BaAu<sub>2</sub>GeS<sub>4</sub> (space group No. 23) by HSE => clamped-ion dielectric permittivity ε(∞) 5.83, optical index n 2.41, Δn 0.221, normal-incidence reflectance below the band gap 0.172, electronic polarizability volume 29.0 Å³ per formula unit
V<sub>5</sub>WSi<sub>2</sub> (space group No. 115) by r²SCAN => V<sub>zz</sub> at the W nucleus 14.9 ×10²¹ V/m², W quadrupolar asymmetry parameter η<sub>Q</sub> 0.00, V<sub>zz</sub> at the Si nucleus 0.71 ×10²¹ V/m², Si quadrupolar asymmetry parameter η<sub>Q</sub> 0.31
K<sub>6</sub>Br<sub>5</sub>Cl (space group No. 12) by r²SCAN+rVV10 => ΔE<sub>hull</sub> 2 meV per atom, energy of cohesion 3.22 eV/atom, ρ 2.71 g/cm^3
RbCd<sub>4</sub>As<sub>2</sub>P (space group No. 166) by r²SCAN+rVV10 => Cd 4d partial density of states at the Fermi level per eV per Cd atom 0.002, As 4s partial density of states at the Fermi level per eV per As atom 0.00, As 4p partial density of states at the Fermi level per eV per As atom 0.072, P 3p partial density of states at the Fermi level per eV per P atom 0.019
LaCu<sub>3</sub>Ge (space group No. 63) by r²SCAN => σ<sub>abs</sub>/V for a small spherical nanoparticle in water at λ = 400–700 nm 22 μm²/μm³, σ<sub>abs</sub>/V for a small spherical nanoparticle in water at λ = 700–1350 nm 5.2 μm²/μm³
NiPt<sub>12</sub>O<sub>16</sub> (space group No. 2) by r²SCAN+U => Ni magnetic moment 1.68 Bohr magnetons
Y<sub>2</sub>IrPdAl<sub>4</sub> (space group No. 38) by r²SCAN => DOS at E<sub>F</sub> with SOC 0.55 per eV per atom
NaFeHfTe<sub>4</sub> (space group No. 8) by HSE => magnetic moment per atom 0.15 Bohr magnetons per atom
Pd<sub>6</sub>CuAl<sub>5</sub> (space group No. 71) by r²SCAN => ρλ figure of merit along the worst transport axis 10.1 ×10⁻¹⁶ Ω m²
Mg<sub>8</sub>IrCu<sub>2</sub> (space group No. 12) by r²SCAN => CIELAB lightness 86, CIELAB a* (+ red, − green) -2, CIELAB b* 1, metric chroma C*<sub>ab</sub> 2
Gd<sub>2</sub>Bi<sub>2</sub>S<sub>3</sub>O<sub>3</sub> (space group No. 8) by MACE-MPA-0 (machine-learned potential) (remark: doubtful: the cell and its end members may not have kept one structure) => ΔH<sub>mix</sub> relative to GdBiO<sub>3</sub> (Cm) and GdBiS<sub>3</sub> (Cm) -44.19 meV per atom
Pr<sub>2</sub>Zn<sub>5</sub>Sn (space group No. 63) by r²SCAN => per-atom electron population of the occupied Pr(5d) states 2.7, occupied Pr 5d band center relative to the Fermi level -1.96 eV, per-atom electron population of the occupied Zn(3d) states 10, occupied Zn 3d band center relative to the Fermi level -7.33 eV, per-atom electron population of the occupied Sn(5s) states 1.5, occupied Sn 5s band center relative to the Fermi level -7.54 eV
Pb<sub>2</sub>CN<sub>2</sub>Cl<sub>2</sub> (space group No. 12) by r²SCAN => modulus of rigidity (Hill average) 15.03 GPa, Hill Young's modulus E<sub>H</sub> 40.07 GPa, ν (Hill average) 0.333, longitudinal wave velocity of the polycrystalline aggregate 3.214 km s⁻¹, speed of sound (shear waves, polycrystal) 1.609 km s⁻¹, Debye temperature from elastic constants 193.4 K
Ba<sub>2</sub>Au<sub>17</sub> (space group No. 166), NM calculation by r²SCAN => K<sub>0</sub> 112 GPa
Na2CuGaO4 (space group P2/m) by r²SCAN+U => max. atomic moment 0.97 Bohr magnetons, μ<sub>0M</sub> 0.00 T, energy of the lowest non-ferromagnetic order relative to the ferromagnetic state -21 meV per magnetic atom
LiTlNd<sub>2</sub>Mo<sub>4</sub>O<sub>16</sub> (space group No. 15), Nd on the Li site, optimal growth conditions for forming the defect by r²SCAN with HSE06 band edges (remark: further charges may be stable) => defect formation energy at the valence band maximum (q = +2) -4.09 eV, defect formation energy at the valence band maximum (q = +1) -1.08 eV, defect formation energy at the valence band maximum (q = 0) 2.46 eV
La<sub>4</sub>SnSe<sub>3</sub> (space group No. 139) by r²SCAN => enthalpy of formation -1.95 eV/atom
Zn<sub>3</sub>CdO<sub>2</sub>S<sub>2</sub> (space group No. 5) by HSE => calculated band gap 2.12 eV
Mg<sub>2</sub>Ta<sub>2</sub>Ir<sub>3</sub> (space group No. 166) by r²SCAN => calculated E<sub>g</sub> (with SOC) 0.00 eV
MgFe2O4 (space group Imma) by HSE => calculated lowest direct bandgap 3.15 eV
Pr<sub>2</sub>Fe<sub>2</sub>O<sub>3</sub>Se<sub>2</sub> (space group No. 139) by r²SCAN => maximum atomic-sphere spin moment excluding 4f moments 3.20 Bohr magnetons, energy difference E<sub>non</sub>-AM − E<sub>AM</sub> between the most stable non-altermagnetic and altermagnetic orders -39 meV per magnetic atom
CaZrSi2O7 (space group C2), Li on Ca's site by r²SCAN with HSE06 band edges (remark: further charges may be stable) => PL band width W(300 K) for electron capture by the 0 state 0.83 eV
Na<sub>2</sub>MgSn<sub>2</sub>S<sub>6</sub> (space group No. 12) by HSE => magnetic moment per atom 0.00 Bohr magnetons per atom
CaY<sub>2</sub>Pd<sub>3</sub>Al<sub>3</sub> (space group No. 38) by r²SCAN => mean Bader charge on calcium atoms 1.34 e, mean Bader charge on yttrium atoms 1.66 e, mean Bader charge on palladium atoms -2.24 e, mean Bader charge on aluminum atoms 0.69 e
aluminum selenide (Al<sub>2</sub>Se<sub>3</sub>) (space group No. 109) by r²SCAN+rVV10 shifted to the HSE06 gap => absorption threshold for vertical transitions at α = 1 μm⁻¹ 3.97 eV, calculated optical absorption onset relative to E<sub>g</sub> 0.53 eV, absorption threshold for vertical transitions at α = 10 μm⁻¹ 4.40 eV, linear absorption coefficient (direct transitions, 589 nm) 0.00 per μm, ideal solar cell efficiency for a 0.5 μm thick absorber with direct absorption only 0.7 %
Pb<sub>4</sub>CdSe<sub>2</sub>Te<sub>3</sub> (space group No. 160) by GAM => calculated lowest direct band-gap energy E<sub>dir</sub> 1.260 eV
Th<sub>2</sub>B<sub>2</sub>C<sub>3</sub> (space group No. 12) by r²SCAN => magnetic moment per atom 0.00 Bohr magnetons per atom
CsKPaF<sub>6</sub> (space group No. 163) by HSE => maximum absolute local magnetic moment on Pa (atomic-sphere integration) 0.79 Bohr magnetons
SrCaMgGa<sub>7</sub> (space group No. 25), superlattice with 1/1 periodicity by mBEEF => calculated band gap 0.00 eV
TlGeSbO<sub>6</sub> (space group No. 163) by r²SCAN => in-plane (ab) hole effective mass 16 m_e, effective mass of holes in the c direction 1.8 m_e
MoTc2Si (space group P4/mmm), spin-orbit: if heavy by r²SCAN => ω<sub>log</sub> (r2SCAN, with any SOC correction) 18.1 meV, clean-limit London penetration depth (r2SCAN, with any spin-orbit correction) 47 nm, ξ<sub>0</sub> (clean limit, r2SCAN + any SOC correction) 51 nm, superconducting gap variation across the Fermi surface (r2SCAN, SOC-corrected where applicable) 40 %, electron–phonon coupling constant times mean square phonon energy (r2SCAN, including any spin–orbit correction) 344 meV²
NaBeSb (space group No. 129) by r²SCAN => atomic volume 21.4 Å^3/atom [measured: NaBeSb (P63/mmc): volume 23.10 Å³/atom (diffraction)]